Simulation summary

We ran r²SCAN on AuAg₂Sb (No. 156) and found that its energy of formation is 0.17 eV per atom. We ran r²SCAN on Sr₂MnOsO₆ (No. 83) and found that its energy of formation is -2.31 eV per atom. When Nb₃Ni₂₀B₆ (No. 225) is calculated with r²SCAN, the energy of formation is -0.36 eV per atom. We ran r²SCAN+rVV10 on uranyl metaborate (No. 42) and found that its energy of formation is -2.83 eV per atom. Experiment gives UB2O6 (C2/c) a formation enthalpy of -2543 kJ/mol (298.15 K, reaction calorimetry).